crystal	space group	case	theory	remark	result	measured
BaPdZn3	Pm-3m	-	r2SCAN meta-GGA	-	real dielectric function ε_1(633 nm) 11; imaginary part of the dielectric constant at a wavelength of 633 nm 14	-
Rb3In2Sb3	Cmcm	-	r2SCAN+rVV10	-	mean net atomic charge of Rb from Bader analysis 0.73 e; mean net atomic charge of In from Bader analysis 0.34 e; mean net atomic charge of Sb from Bader analysis -0.96 e	-
Ti2Ta6V	C2/m, No. 12	-	r2SCAN meta-GGA	-	Ta-site μ_spin magnitude (incl. SOC) 0.13 μB; V-site μ_spin magnitude (incl. SOC) 1.63 μB	-
ScRhMo2O8	Immm, No. 71	-	r2SCAN+U	-	magnetization M 0.00 μB per atom	-
Co3RhAl4	P4/mmm, No. 123	-	r2SCAN meta-GGA	-	CIELAB lightness L* 74; colour parameter a* -1; CIELAB b* 5; C* value in CIELAB color space 6	-
RhSn10Ge4SbO32	Fmm2, No. 42	-	HSE06 hybrid DFT	-	magnetization M 0.00 μB per atom	-
RuTa2O7F	Cmmm, No. 65	-	r2SCAN meta-GGA	-	mean-field transition temperature T_MF 748 K; paramagnetic Curie temperature θ_p -563 K; magnon bandwidth 190 meV; largest spin-wave velocity 110 km s⁻¹; minimum spin-wave velocity 3.3 km s⁻¹	-
PtCuAu2	P4/mmm	-	r2SCAN meta-GGA	-	volume-normalised absorption cross-section of a small spherical particle in water over 400–700 nm 19 μm²/μm³; volume-normalised absorption cross-section of a small spherical particle in water over 700–1350 nm 5.1 μm²/μm³	-
Ba5In2	Ibam, No. 72	-	r2SCAN meta-GGA	-	elastic modulus c44 11.9 GPa; elastic modulus c55 10.5 GPa; elastic modulus c66 10.0 GPa	-
FeF3	Fd-3m	-	r2SCAN+U	-	G 38.4 GPa; E-modulus 94.6 GPa; Poisson coefficient 0.23; density ρ 2.69 g cm⁻³; bulk modulus of elasticity 58.9 GPa; A_U 0.21	FeF3 (R-3c): density 3.52 g/cm³ (293 K), bulk modulus 12 GPa (powder, high-pressure energy-dispersive X-ray diffraction)
NbCoPd4	Amm2	-	DFT (PBEsol)	-	G 91 GPa; E-modulus 239 GPa	-
CaO2	C2/c, No. 15	S(O) defect	r2SCAN with HSE06 band edges	further charges may be stable	unpaired electron count at charge +1 1; unpaired electron count at charge 0 0.00	-
BaLaFeNbO6	I-4, No. 82	-	r2SCAN+U shifted to the HSE06 gap	-	refractive index for 589 nm light polarised normal to the c axis 2.32; refractive index n in the crystallographic c direction at λ = 589 nm 2.30	-
Sc6SeO12	R-3, No. 148	at 300 K	r2SCAN meta-GGA	-	cubic-to-harmonic force ratio in percent at classical thermal displacements 13; percentage contribution of four-phonon processes to the scattering of heat-carrying phonons 10; percent of lattice heat conduction due to interband phonon tunneling 10	-
MgZnSi2P4	I-4, No. 82	Sn(P) defect, 1 in 16	r2SCAN meta-GGA	-	a-axis length 5.568 Å; unit cell dimension c 10.54 Å; average bond length at the dopant site (4 nearest neighbors) 2.602 Å; change in cell volume per atom 2.511 %	-
CrFe2Ru	P4/mmm, No. 123	-	r2SCAN meta-GGA	-	density ρ 8.59 g cm⁻³	-
tetragonal Bi2O2Se (103) covered by cubic CdSe (110)	-	-	r2SCAN+rVV10	-	work of separation 0.636 J/m^2; d_min (film–substrate) 2.22 Å; interfacial dipole 0.696 eV	-
CsUO3F	P21/m, No. 11	at 300 K	r2SCAN meta-GGA	-	frequency ω at which the normalized cumulative κ_L of 100 nm grains reaches 50% 53 cm-1; frequency ω at which the normalized cumulative κ_L of 100 nm grains reaches 90% 503 cm-1	-
NH4VO3	Pbcm	-	r2SCAN+rVV10	-	hull distance 0.0 meV per atom; cohesive energy 4.46 eV/atom; density ρ 2.41 g cm⁻³	density 2.326 g/cm³ (orthorhombic)
Ti3NbS8	R-3m, No. 166	-	r2SCAN+rVV10	-	real dielectric function ε_1(633 nm) 2.4; imaginary part of the dielectric constant at a wavelength of 633 nm 14	-
MgScAlO4	R3m, No. 160	-	r2SCAN meta-GGA	-	density ρ 3.531 g cm⁻³; average nearest-neighbor distance 1.926 Å; a-axis length 3.244 Å; unit cell dimension c 24.81 Å; average of the 6 shortest interatomic distances from the Sc site 2.136 Å	-
Nb4SnB3	P63/mmc, No. 194	-	r2SCAN meta-GGA	metallic, and in good metals electrons carry most of the heat	K/G 1.59; longitudinal elastic wave velocity (v_l) 6.85 km s⁻¹; sound velocity v_T (shear mode) 4.01 km s⁻¹; Debye sound velocity v_D 4.44 km s⁻¹; Debye temperature T_D 545 K; κ_ph,min 1.4 W m-1 K-1	-
Ba2CaF6	Immm	-	r2SCAN meta-GGA	-	1D u_rms(Ba) at 298 K 0.089 Å; 1D u_rms(Ca) at 298 K 0.101 Å; 1D u_rms(F) at 298 K 0.116 Å	-
Cs3Fe2Cl9	P63/mmc, No. 194	-	r2SCAN+U+rVV10	-	mean net atomic charge of Cs from Bader analysis 0.88 e; mean net atomic charge of Fe from Bader analysis 1.67 e; mean net atomic charge of Cl from Bader analysis -0.66 e	-
BaAg5Al7	Imm2	-	r2SCAN meta-GGA	-	mean net atomic charge of Ba from Bader analysis 1.09 e; mean net atomic charge of Ag from Bader analysis -0.89 e; mean net atomic charge of Al from Bader analysis 0.48 e	-
perovskite GdScO3 (110) on an α-B6O (01-12) substrate	-	-	r2SCAN+rVV10 with HSE06 band edges	4f levels left out	valence-band edge of the film above that of the substrate -2.28 eV; conduction-band edge of the film above that of the substrate 1.20 eV	-
C12H24N3O12Sm	R3, No. 146	-	r2SCAN+rVV10	-	volume 8.5 Å^3/atom	-
YbBi2O4Br	P4/mmm, No. 123	-	r2SCAN shifted to the HSE06 gap	-	calculated absorption threshold measured from the band-gap energy 1.06 eV; direct absorption onset at α = 10 μm⁻¹ 4.56 eV; absorption coefficient at 589 nm from direct transitions 0.00 per μm; ideal solar cell efficiency for a 0.5 μm thick absorber with direct absorption only 2.8 %	-
TmPdGa2(010) surface	Cmcm, No. 63	terminated by Tm over 2 Ga	r2SCAN meta-GGA	-	E_vac − E_F 3.55 eV	-
BaSrLaBiO6	Cm, No. 8	-	HSE06 hybrid DFT	-	calculated band gap E_g 3.59 eV	-
Cd3SeTe2(010) surface	Cc, No. 9	20.2 Å film	r2SCAN+SOC	doubtful: it includes the strain energy of another functional's geometry	surface energy γ 0.31 J/m^2	-
Cu2MoS4	P-42m, #111	substitutional Tm on the Cu site	DD-RSH-CAM	further charges may be stable; 4f levels left out	(2+/+) level relative to the valence band maximum 0.74 eV; (2+/+) level's depth below the conduction band minimum 1.52 eV; (+/0) level relative to the valence band maximum 1.65 eV; (+/0) level's depth below the conduction band minimum 0.62 eV	-